Simulation summary

1. scheelite-type calcium tungsten oxide: revPBE shear modulus (isotropic average) 28.5 GPa, Young's modulus of a randomly oriented polycrystal 74.3 GPa, orientation-averaged Poisson's ratio 0.303, elastic stiffness constant C11 114 GPa, elastic stiffness constant C12 39.8 GPa, elastic stiffness constant C13 40.6 GPa; vs experiment: shear modulus 37.18 GPa (tetragonal, 295 K, Hill average of measured adiabatic single-crystal elastic constants), Young's modulus 96 GPa, Poisson's ratio 0.299 (tetragonal, 293 K, Hill average of measured adiabatic single-crystal elastic constants), C11 143.87 GPa (single crystal), C12 55.4 GPa (single crystal, 293 K), C13 50.4 GPa (single crystal, 293 K)
2. Cu3Pt/a-ZrO2 interface: r2SCAN with HSE06 band edges (remark: a learned potential made the glass; doubtful) p-SBH 3.433 eV
3. Ag2TlAlS4 (#82), Si-on-Al substitution, 1 in 4: r²SCAN ΔE_sub 1.86 eV
4. SrCuInS3 (P21/m), electrons: r2SCAN+SOC (remark: The undoped crystal's own electrons and holes change the coefficient by 10 μV/K or more up to 10¹⁸ per cm³ at 900 K, and the second set's often at heavier doping and lower temperature too. Those values hang on the gap, and on giving electrons and holes the same relaxation time. r2SCAN usually makes a gap too narrow. HSE06 gives these bands a gap of 1.67 eV) (PF/τ)_max (300 K, abs(S) ≥ 100 μV/K) 3.8 ×10¹⁰ W/(m K² s), (PF/τ)_max (600 K, abs(S) ≥ 100 μV/K) 19 ×10¹⁰ W/(m K² s)
5. TaNb2Mo3 (#65): r²SCAN (remark: without LO-TO splitting) top zone-centre optical mode 251 cm-1
6. Y2Zr3Zn2 (#160): PET-MAD-S 1.6 (machine-learned potential) lowest optical-branch frequency at the BZ center (negative for an imaginary mode) 63.58 cm-1
7. manganese disilicide(1 0 1) slab (#123), top layer Si, then Mn: r²SCAN surface energy 1.63 J m⁻²
8. Ca2Mg5Si8O22(OH)2 (#12): r²SCAN rate of change of the band gap with pressure 49.2 meV/GPa, calculated bandgap volume deformation potential αV -3.96 eV, calculated direct-gap volume deformation potential aV -4.24 eV, bulk modulus −V(∂P/∂V) 80.6 GPa; vs experiment: bulk modulus 85 GPa (tremolite, single crystal, linear P-V fit, DAC single-crystal XRD)
9. rock-salt ScP (Fm-3m): r2SCAN+rVV10 average volume per atom 18.7 A^3/atom; vs experiment: volume 18.74 Å³/atom (diffraction)
10. Cu3Ta7O19 (#2), temperature: 300: Boltzmann equation in r2SCAN+U mean phonon thermal conductivity κph at 300 K calculated using r2SCAN with a Hubbard U correction 2.51 W m⁻¹ K⁻¹, smallest principal value of the lattice thermal conductivity tensor at 300 K from the Boltzmann transport equation with r²SCAN+U 2.17 W m⁻¹ K⁻¹, lattice thermal conductivity anisotropy κ_max/κ_min at 300 K (r2SCAN+U, BTE) 1.30, mean fractional phonon linewidth ⟨Γ/ω⟩ at T = 300 K from r²SCAN+U 4.0 %, relative contribution of phonon coherences to the lattice thermal conductivity at 300 K (BTE, r2SCAN+U) 32.00 %
11. Zr5Sb3N (#193): r²SCAN number of electrons in occupied 4d states per Zr atom 3.2, Zr 4d-band center vs. EF (occupied states) -2.56 eV, number of electrons in occupied 5s states per Sb atom 1.5, Sb 5s-band center vs. EF (occupied states) -10.63 eV, number of electrons in occupied 5p states per Sb atom 3.5, Sb 5p-band center vs. EF (occupied states) -4.03 eV
12. Al2STe2 (#44): HSE calculated minimum direct energy gap 3.477 eV, G_VRH 16.80 GPa, E_Hill 40.69 GPa, polycrystalline Poisson's ratio ν (Hill average) 0.211, vL (polycrystal) 3.465 km/s, aggregate shear-wave velocity VS 2.098 km/s
13. Ag7InF12 (R-3): r²SCAN average Bader volume of Ag 18.0 Å³, average Bader volume of In 11.1 Å³, average Bader volume of F 13.7 Å³
14. Sr2AgHg (#38): r²SCAN density of electronic states g(E) within roughly 0.2 eV on either side of the Fermi level 0.665 states/eV per atom, mean magnitude of the group velocity on the Fermi surface 4.365 10⁵ m/s
15. SrPdGa (#187): r²SCAN strontium electric field gradient (Vzz) -3.79 ×10²¹ V/m², η of the EFG at Sr 0.00, unsigned quadrupole coupling constant (QCC) of Sr 28.0 MHz, highest nuclear quadrupole resonance frequency of strontium 4.66 MHz, palladium electric field gradient (Vzz) 5.37 ×10²¹ V/m², η of the EFG at Pd 0.00
16. Ca3Cu3(PO4)4 (#14): r²SCAN effective density of states at the valence band edge at 300 K 3.5e+20 per cm³, E(VB) − E(VB−1) in the spin channel of the valence-band maximum 0.00 eV, energy distance to the opposite-spin VBM 0.36 eV
17. NpCo2Si2 (I4/mmm): SevenNet-l3i5 (machine-learned potential) (remark: not the ground state) average volume per atom 14.2 A^3/atom
18. Mn2NiPd6 (#69): r²SCAN N_3d(EF) of Mn in states/(eV·Mn atom) 0.18, N_3d(EF) of Ni in states/(eV·Ni atom) 1.48, N_4d(EF) of Pd in states/(eV·Pd atom) 0.58
19. KBeBAs2 (#119): r2SCAN+rVV10 crystal density 3.83 g/cc, E_hull (compound itself excluded from the hull) 276 meV/atom, cohesive energy per atom 3.58 eV per atom
20. ordered Mg0.5Zn0.5Ag (#44): r²SCAN average Bader volume of Mg 6.0 Å³, average Bader volume of Ag 21.9 Å³, average Bader volume of Zn 16.8 Å³
21. Ti2HfZn3 (#123): r²SCAN formation enthalpy -0.23 eV per atom
22. C7H5Cl2FN2O3 (#2): r2SCAN+rVV10 electron effective mass along a direction 17° from [1−1−1] 1.6 mₑ, electron effective mass along a direction 21° from [111] 2.6 mₑ, conduction-band effective mass 25° off the ac-plane normal 5.5 mₑ
23. La2Sc2Sn2O (#139): r²SCAN D(EF) 0.33 per eV per atom
24. Cs2Tl2MgBr6 (C2/m): r2SCAN+SOC VB spin splitting 0.00 meV, valence-band linear Rashba/Dresselhaus spin-splitting coefficient 0.00 eV Å, energy separation of the spin-split conduction bands 0.00 meV, spin-splitting parameter α of the conduction band 0.00 eV Å